[r2SCAN+U shifted to the HSE06 gap] tetragonal ThPaV2O8 (I-4): calculated absorption onset relative to the band gap = 0.17 eV, photon energy hν at the 10 per micron onset of direct absorption = 2.80 eV, α at 589 nm (direct transitions only) = 0.00 per μm, ideal solar cell efficiency for a 0.5 μm thick absorber with direct absorption only = 14.6 %
[PET-OMat-S (machine-learned potential)] monoclinic GaAlNP (Cc): lowest zone-center optical phonon frequency (negative if imaginary) = 141.3 cm^-1
[DFT-PBEsol] tetragonal Zr3CuZn2 (P4/mmm), on the lattice of Ti3CuZn2: lowest zone-center optical phonon frequency (negative if imaginary) = 108.3 cm^-1
[DFT (LDA)] Mn2AlPt (P4/mmm) (remark: not the ground state): net magnetization = 1.09 μB/atom
[r2SCAN+rVV10] rhombohedral TlPbBr3 (R3c): V/N = 37.2 Å3/atom
[DFT-r2SCAN] tetragonal ScCr2Al4 (I4/mmm): lightness (L*) = 76, color coordinate a* = 2, b* = 0.00, CIELAB chroma C* = 2
[DFT-r2SCAN] alpha-B2O3 (P3121): bulk modulus = 52 GPa [lab value: B2O3 (Cmc21): bulk modulus = 169.9 GPa (XRD equation of state)]
[DFT-PBEsol] tetragonal BaBe2As2 (I4/mmm): lowest zone-center optical phonon frequency (negative if imaginary) = 85.17 cm^-1
[r2SCAN with HSE06 band edges] 4H-SiC, Li-on-C substitution (Li_C), site 2a at 0 0 0.19, in the growth that favours it most (remark: further charges may be stable): defect formation energy at the valence band maximum (q = +3) = 1.39 eV, defect formation energy at the valence band maximum (q = +2) = 2.73 eV, defect formation energy at the valence band maximum (q = +1) = 4.34 eV, defect formation energy at the valence band maximum (q = 0) = 6.43 eV, defect formation energy at the valence band maximum (q = -1) = 8.70 eV, defect formation energy at the valence band maximum (q = -2) = 12.45 eV
[DFT-r2SCAN] orthorhombic NbVS2 (Pnma): per-atom electron population of the occupied Nb(4d) states = 4.3, occupied Nb 4d band centre relative to EF = -3.39 eV, per-atom electron population of the occupied V(3d) states = 4.0, occupied V 3d band centre relative to EF = -2.11 eV, per-atom electron population of the occupied S(3p) states = 4.5, occupied S 3p band centre relative to EF = -5.52 eV
[DFT-r2SCAN] hexagonal MgRh6P4 (P-6m2): unscreened plasma frequency = 2.6 eV, rms Fermi velocity √⟨v_F²⟩ = 0.31 ×10⁶ m/s, ω_log = 15 meV, root-mean-square phonon energy ħω_2 weighted by electron–phonon coupling = 21 meV, Eliashberg function moment 2∫ω α²F(ω) dω = 220 meV², energy below which phonons contribute 50% of the EPC constant λ = 15 meV
[DFT-r2SCAN] Y3Ni7Al2 (R-3m): D(EF) = 0.68 per eV per atom
[r2SCAN shifted to the HSE06 gap] orthorhombic LiMgSbO4 (Imma): n∞ = 1.76, ε_inf = 3.09, n(589 nm) = 1.78, optical anisotropy Δn in the long-wavelength limit = 0.063, double refraction for 589 nm light = 0.067, reciprocal dispersive power = 45
[DFT-r2SCAN] cubic antiperovskite Ca3PN: crystallographic density Dx = 2.64 g/cm3, ΔE vs. competing phases = 28 meV atom⁻¹, atomisation energy per atom = 4.10 eV atom⁻¹
[r2SCAN+rVV10 with HSE06 band edges] cubic ordered GaSb0.75As0.25 (P-43m), O-on-As substitution (O_As), in the growth that favours it most: E_form (EF at midgap) = 3.06 eV
[DFT-r2SCAN] SrIn2SnN4 (R3m): calculated minimum direct band gap = 0.82 eV
[LDA+U] orthorhombic PbMg3SSe3 (Pmm2): calculated band-gap energy = 0.98 eV
[DFT-PBEsol] (11-20) trigonal ordered Zr0.5Ti0.5As surface (P-3m1), 7.4 Å film: calculated band-gap energy = 0.00 eV
[DFT-HSE06] Ba3P2 (I-42d), (110) surface, ending in half a plane of P over Ba, from the bulk band edges: surface electron affinity χ = 2.59 eV
[DFT-r2SCAN] monoclinic CsGaBP2O8(OH) (P21/c): hole effective mass along c = 4.2 mₑ, hole effective mass along b = 38 mₑ
[DFT-r2SCAN] MgNb2S4 (Pnnm) (remark: without LO-TO splitting): maximum zone-center phonon frequency (no LO-TO splitting) = 434 cm^-1
[DFT-r2SCAN] ScCr2Co (P4/nmm): net magnetization = 0.00 μB/atom
[DFT-r2SCAN] Na3Ag3W2O6F6 (R-3): vibrational free energy at 50 K = 50 meV atom⁻¹, vibrational free energy at 100 K = 46 meV atom⁻¹, vibrational free energy at 200 K = 29 meV atom⁻¹, vibrational free energy at 298 K = 3 meV atom⁻¹, vibrational free energy at 600 K = -115 meV atom⁻¹, vibrational free energy at 1000 K = -329 meV atom⁻¹
[DFT-PBEsol] hexagonal Sn2CGe (P63mc), -2.4% biaxial strain in the (10-10) plane: lowest zone-center optical phonon frequency (negative if imaginary) = 31.05 cm^-1
[DFT-r2SCAN] cubic Ba2InZrO6 (Fm-3m): bulk modulus = 130 GPa
[r2SCAN+rVV10] C7H6ClN5Zn (Cc): electron effective mass me* at 4° from the (001) normal = 1.6 mₑ, effective electron mass at 4° to the a direction = 8.9 mₑ
[r2SCAN+rVV10 with HSE06 band edges] kesterite Ag2ZnSnTe4, Sn vacancy (V_Sn) (remark: further charges may be stable): ZPL energy for hole capture by the -1 charge state = 0.58 eV, classical activation energy for non-radiative capture of a hole by the defect with charge -1 = 0.03 eV
[r2SCAN+U] Cr4OF11 (C2), at 600 K: frequency ω at which the normalized cumulative κL of 100 nm grains reaches 50% = 95 cm^-1, frequency ω at which the normalized cumulative κL of 100 nm grains reaches 90% = 241 cm^-1
[DFT-r2SCAN] trigonal InAlTeO6 (P-31c): bulk-to-shear modulus ratio = 1.92, longitudinal wave speed cL = 7.07 km/s, vt = 3.92 km/s, mean sound velocity vm = 4.36 km/s, Debye temperature θD = 583 K, theoretical minimum κL = 1.7 W m-1 K-1
[DFT-r2SCAN] rhombohedral Ba2CoRhGa6 (R-3m): shear modulus = 36.7 GPa, elastic modulus = 94.4 GPa, negative ratio of transverse to axial strain = 0.28, crystallographic density Dx = 6.72 g/cm3, bulk modulus −V(∂P/∂V) = 73.2 GPa, universal anisotropic index = 1.4
[r2SCAN + spin-orbit coupling] orthorhombic BiSeI (Pnma) (remark: The undoped crystal's own electrons and holes change the coefficient by 10 μV/K or more up to 10¹⁸ per cm³ at 900 K, and the second set's often at heavier doping and lower temperature too. Those values hang on the gap, and on giving electrons and holes the same relaxation time. r2SCAN usually makes a gap too narrow. HSE06 gives these bands a gap of 1.39 eV): Seebeck coefficient along a at zero doping and T = 600 K = 145 uV/K, thermopower S (undoped, b direction, 600 K) = -537 uV/K, thermopower S (undoped, b direction, 900 K) = -386 uV/K
[AM05] monoclinic ordered Mg0.8Hg0.2O (C2/m): V/N = 10.6 Å3/atom